Within r2SCAN, the (001) face of SrSc4O6 [Cmcm] (top layer a half-occupied layer of SrO, then O) is found to have a half the trace of the surface stress tensor (tensile positive) of 0.5 N/m.
Within LAK, Hf2ZrSe4Te2 [P3m1] (at 3 GPa) is found to have a theoretical Eg of 0.0 eV.
BeGeN2 [Pna2_1] was studied in evGW0, where its theoretical Eg equals 5.7 eV. When BeGeN2 (Pmc21) is measured, the band gap is 4.9 eV (powder, diffuse reflectance).
CaLa2C [P-3m1] was studied in r2SCAN, where its shortest La–C distance equals 2.62 Å and its dNN(Ca–Ca) equals 3.80 Å.
Within r2SCAN, c-Na3PSe4 is found to have a NLO coefficient d_powder of 17.7 pm/V, a maximum SHG coefficient d for parallel pump and harmonic polarizations of 24.2 pm/V, an index of refraction (n) of 2.17 and a Miller's delta of 0.348 pm/V.
MnGa2Al6 [P-62m] (ε_[0001] = +1%, uniaxial) was studied in mBEEF, where its density of states within about 0.2 eV of the Fermi energy equals 0.311 states/eV per atom, its strain-induced change in total energy equals 0.711 meV per atom and its uniaxial stress σ (positive in tension) equals 0.814 GPa.
ZrNbN2 [Pbcm] was studied in r2SCAN, where its reflectance (λ = 450 nm) equals 41 %, its reflectance (λ = 550 nm) equals 38 %, its reflectance (λ = 633 nm) equals 34 % and its reflectance (λ = 650 nm) equals 33 %.
Within r2SCAN, Mg2Pt2Ga3 [C2/m] is found to have a CIELAB lightness L* of 80, an a* of 1, a b* of 3 and a C* (CIELAB color) of 3.
Within r2SCAN, La3Cu4Ag2 [C2/m] is found to have an imaginary part of the dielectric constant due to interband transitions at 3 eV of 8.2 and an imaginary part of the dielectric constant due to interband transitions at 5 eV of 4.8.
The (001) face of Hf2GaSb3 [P-4m2] (top layer Sb, then Hf) was studied in r2SCAN, where its work function equals 4.8 eV.
Within r2SCAN, La4N2S3 [C2/c] is found to have a first moment of the normalized lanthanum partial phonon density of states of 123 cm⁻¹, a first moment of the normalized nitrogen partial phonon density of states of 412 cm⁻¹ and a first moment of the normalized sulfur partial phonon density of states of 191 cm⁻¹.
Within r²SCAN+rVV10 with HSE06 band edges, Cd vacancy in CdZnSe2 [Cm] (site 2a at 0 0 0) is found to have a (1-/2-) thermodynamic transition level above the valence band edge of 0.92 eV and a (1-/2-) thermodynamic transition level below the conduction band edge of 0.92 eV.
Within r2SCAN, Pd8Al2Si [C2/m] is found to have a modulus of rigidity of 42.7 GPa, a modulus of elasticity in tension of 118 GPa, a Poisson's ratio of 0.38, a ρ of 9.53 g/cm³, a hydrostatic bulk modulus of 160 GPa and a universal elastic anisotropy (AU) of 1.5.
Within r2SCAN, Ge3SiO8 [P3221] is found to have a bulk modulus B of 42 GPa.
BaGa12O19 [P6_3mc] was studied in r2SCAN, where its elastic constant C11 equals 356 GPa, its elastic constant C12 equals 167 GPa, its elastic constant C13 equals 101 GPa, its elastic constant C33 equals 265 GPa and its elastic constant C44 equals 72.8 GPa.
Within PBEsol, Co2PtPd [P4/mmm] (AFM, alternating (100) planes) is found to have a max. atomic spin moment ms of 1.763 μ_B and a density of states within about 0.4 eV of the Fermi energy of 1.633 states/eV per atom.
Within r2SCAN, Ba2Lu2O5 [Ima2] (600 K) is found to have a lattice thermal conductivity along the a axis of 1.5 W/m-K, a LTC along the b-axis of 1.5 W/m-K and a κL,c of 1.5 W/m-K.
MnAsO2At [P2_1/m] was studied in r2SCAN, where its theoretical Eg equals 2.0 eV.
HfCoAs [F-43m] was studied in r2SCAN, where its theoretical Eg equals 1.5 eV.
Sr4ScV3O12 [I4/mmm] was studied in r²SCAN+U shifted to the HSE06 gap, where its theoretical excess of the optical onset over the energy gap equals 0.62 eV, its E_onset (direct absorption, α = 10/μm) equals 2.21 eV, its coefficient of direct absorption for 589 nm light equals 0.15 per μm and its ideal PCE at 0.5 μm absorber thickness (direct transitions only) equals 13.9 %.
AcSnRuO6 [P-31c] was studied in r2SCAN, where its theoretical Eg equals 1.4 eV.
Within r2SCAN, ZnB9N [R-3m] is found to have an electron effective mass m* of 0.29 m_e.
BaNiPu2S4 [Cmcm] was studied in r2SCAN, where its number of 5p electrons per barium atom in filled states equals 6.0, its mean energy of the filled barium 5p states measured from the Fermi level equals -14.02 eV, its number of 3d electrons per nickel atom in filled states equals 8.9, its mean energy of the filled nickel 3d states measured from the Fermi level equals -1.54 eV, its number of 6d electrons per plutonium atom in filled states equals 2.2 and its number of 5f electrons per plutonium atom in filled states equals 5.4.
Within r2SCAN, Ca2MgAg3Al4 [P-4m2] is found to have an optical dielectric constant (real part, 633 nm) of -10 and an imaginary dielectric function ε2(633 nm) of 8.9.
Within r2SCAN, ScZn2Ga2 [I4/mmm] is found to have a lattice parameter a of 3.940 Å and a c of 10.84 Å.
Cu6MgAl [Fm-3m] was studied in EAM (force field), where its atomic volume equals 14 Å³/atom.
Pd4Au5Zn2 [P2/m] was studied in r2SCAN, where its ⟨q_Bader⟩(Pd) equals -0.11 e, its ⟨q_Bader⟩(Au) equals -0.12 e and its ⟨q_Bader⟩(Zn) equals 0.52 e.
Within r²SCAN+U+rVV10, CuMnBr6 [C2/m] is found to have a shortest Cu–Br distance of 2.45 Å and a shortest Mn–Br distance of 2.47 Å.
Interstitial B in amorphous Y2O3 (mean over sites) was studied in r2SCAN (remark: the same calculation in HSE06 failed its lab check; a learned potential made the glass), where its (3+/2+) thermodynamic transition level above the valence band edge equals 3.30 eV, its (2+/1+) thermodynamic transition level above the valence band edge equals 2.86 eV and its (3+/1+) thermodynamic transition level above the valence band edge equals 3.08 eV.
LaPd3Al2 [Cmcm] was studied in r2SCAN, where its CIELAB lightness L* equals 79, its a* equals 4, its b* equals 8 and its C* (CIELAB color) equals 9.
Within LDA, Ta3Ru4Cu [Pmmm] is found to have a density of states within about 0.2 eV of the Fermi energy of 0.353 states/eV per atom.
Within r²SCAN+rVV10, a-Ge46As18Se36 (remark: a learned potential made the glass) is found to have a harmonic heat capacity at 500 K of 0.324 J/(g K) and a harmonic heat capacity at 600 K of 0.326 J/(g K).